Calculated properties

DFT (PBEsol) predicts that Ba5Zn6 (P-6m2) has a volume per atom of 29.1 A^3/atom. PET-MAD-S 1.6+D3(BJ) (machine-learned potential) predicts that H6O2ICl (R3m) (-1% equibiaxial strain in (0001)) has a volume per atom of 13.5 A^3/atom. DFT (r2SCAN) gives AgNiSc2 (P4/mmm) a volume per atom of 17.8 A^3/atom. DFT (r2SCAN) gives hafnium indium carbide MAX phase a volume per atom of 17.6 A^3/atom. HSEsol predicts that AlGaRe2Si2 (P4mm) has a volume per atom of 13.2 A^3/atom. hybrid DFT (HSE06) gives Pt3Nb (Pm-3m) a volume per atom of 15.5 A^3/atom. Measurements on Pt3Nb (P21/m) find a volume of 15.35 Å³/atom (diffraction). DFT (r2SCAN) gives CaPdCuSi2 (I-4m2) a volume per atom of 16.8 A^3/atom. hybrid DFT (HSE06) gives SbGaPAs (R3m) a volume per atom of 28.7 A^3/atom. r²SCAN+rVV10 gives U2SbTe (R-3m) a volume per atom of 30.6 A^3/atom. DFT (r2SCAN) predicts that PtMgP (Pmc21) has a volume per atom of 17.0 A^3/atom. hybrid DFT (HSE06) gives Zn7CaO8 (P3m1) a volume per atom of 12.5 A^3/atom. DFT (r2SCAN) predicts that BaCaZn2In2 (P-3m1) has a volume per atom of 27.3 A^3/atom. r²SCAN+rVV10 predicts that HgV2Se4 (C2/m) has a volume per atom of 25.1 A^3/atom. DFT (r2SCAN) gives ZrSnI5Cl (P1) a volume per atom of 40.2 A^3/atom. r²SCAN+U gives CrCaRbO4 (P21/m) a volume per atom of 17.0 A^3/atom. DFT (PBEsol) predicts that In3Pt2 (P-3m1) has a volume per atom of 19.8 A^3/atom. DFT (r2SCAN) gives SrCaCu2H6 (C2/c) a volume per atom of 12.1 A^3/atom. MACE-MPA-0 (machine-learned potential) gives Al3As2Sb (Immm) a volume per atom of 20.1 A^3/atom. r²SCAN+rVV10+SOC predicts that NbPtSi (Pnma) has a volume per atom of 15.1 A^3/atom. Experiment gives it a volume of 15.00 Å³/atom (diffraction). DFT (PBEsol) gives CdZnO2 (Cmc21) a volume per atom of 12.8 A^3/atom. rVV10 predicts that NiMnSTe (R3m) has a volume per atom of 20.6 A^3/atom. DFT (PBEsol) predicts that rocksalt zinc monoselenide has a volume per atom of 18.3 A^3/atom. As measured, ZnSe (F-43m) has a volume of 22.55 Å³/atom (diffraction). DFT (PBEsol) predicts that Sb4As2SeS2 (P-1) (chemically ordered, C2/m) has a volume per atom of 25.6 A^3/atom. r²SCAN+rVV10 gives HgTl2GeTe4 (I-42m) a volume per atom of 31.6 A^3/atom. When it is measured, the volume is 30.85 Å³/atom (175 K, diffraction).